Computed values

compound & symmetry & theory & result & lab value \\
\hline
RhAg2F8 & C2/m & PBEsol+DMFT & electronic heat capacity coefficient γ 47.51 mJ/(mol K²) & - \\
Ni$_{5}$Al$_{3}$ phase & - & r²SCAN & volume change on forming from the elements -9.59 %; heat of formation -431.60 kJ/mol; energy above competing phases -6.80 kJ/mol; Young's modulus 223.300 GPa; bulk modulus 187.8 GPa; shear modulus 85.8 GPa & - \\
CaYMg$_{17}$ & #160 & r²SCAN & energy above hull 14 meV/atom; cohesive energy 1.89 eV/atom; states at Fermi level 0.42 per eV per atom; unenhanced Sommerfeld coefficient 18.8 mJ/(mol K²); density 1.94 g/cm³ & - \\
CoTe2 & P-3m1 & PBEsol+SOC & superconducting gap 0.091 meV; London penetration depth 53 nm; coherence length 910 nm; Sommerfeld coefficient with phonon enhancement 5.0 mJ/(K² mol of formula units); states of both spins at Fermi level 0.48 per eV per atom; plasma energy 4.5 eV & CoTe2 (Pnnm): Sommerfeld coefficient = 12.45 mJ/(mol K²) (below 7 K, from the heat capacity, on a single crystal) \\
MgPdPtCu & #47 & r²SCAN & energy above hull 13 meV/atom; cohesive energy 4.37 eV/atom; states at Fermi level 0.36 per eV per atom; unenhanced Sommerfeld coefficient 3.40 mJ/(mol K²); density 11.31 g/cm³; formation energy with spin-orbit coupling -0.504 eV/atom & - \\
HfTiN2O & I4mm & PET-OMAD-S (machine-learned potential) & lowest optical phonon at the zone centre (negative if imaginary) 172.0 cm⁻¹; mean linear thermal expansion coefficient at 300 K 1.059 10⁻⁶/K; mean Grüneisen parameter at 300 K 0.261; heat capacity at constant pressure at 300 K 92.45 J/(mol K); entropy at 298.15 K 96.35 J/(mol K) & - \\
Sc2IrAl & P4/mmm & r²SCAN & energy above hull 80 meV/atom; cohesive energy 5.50 eV/atom; states at Fermi level 0.51 per eV per atom; unenhanced Sommerfeld coefficient 4.84 mJ/(mol K²); density 7.18 g/cm³; formation energy with spin-orbit coupling -0.794 eV/atom & - \\
LaNiGeSi2 & I4mm & r²SCAN & energy above hull 41 meV/atom; cohesive energy 5.00 eV/atom; states at Fermi level 0.21 per eV per atom; unenhanced Sommerfeld coefficient 2.45 mJ/(mol K²); density 6.16 g/cm³ & - \\
Sr$_{3}$Mg$_{7}$Ag$_{4}$ & #12 & r²SCAN & energy above hull 26 meV/atom; cohesive energy 2.24 eV/atom; states at Fermi level 0.52 per eV per atom; unenhanced Sommerfeld coefficient 17.2 mJ/(mol K²); density 4.00 g/cm³ & - \\
SrYAgSn & #216 & r²SCAN & energy above hull 117 meV/atom; cohesive energy 3.53 eV/atom; states at Fermi level 0.39 per eV per atom; unenhanced Sommerfeld coefficient 3.72 mJ/(mol K²); density 6.01 g/cm³; formation energy with spin-orbit coupling -0.524 eV/atom & - \\
Sr$_{2}$Pt$_{4}$As$_{3}$ & #119 & r²SCAN & energy above hull 24 meV/atom; cohesive energy 4.79 eV/atom; states at Fermi level 0.54 per eV per atom; unenhanced Sommerfeld coefficient 11.34 mJ/(mol K²); density 10.53 g/cm³; formation energy with spin-orbit coupling -0.870 eV/atom & - \\
ZrCoGe & P4/nmm & PBEsol+DMFT & electronic heat capacity coefficient γ 8.928 mJ/(mol K²) & - \\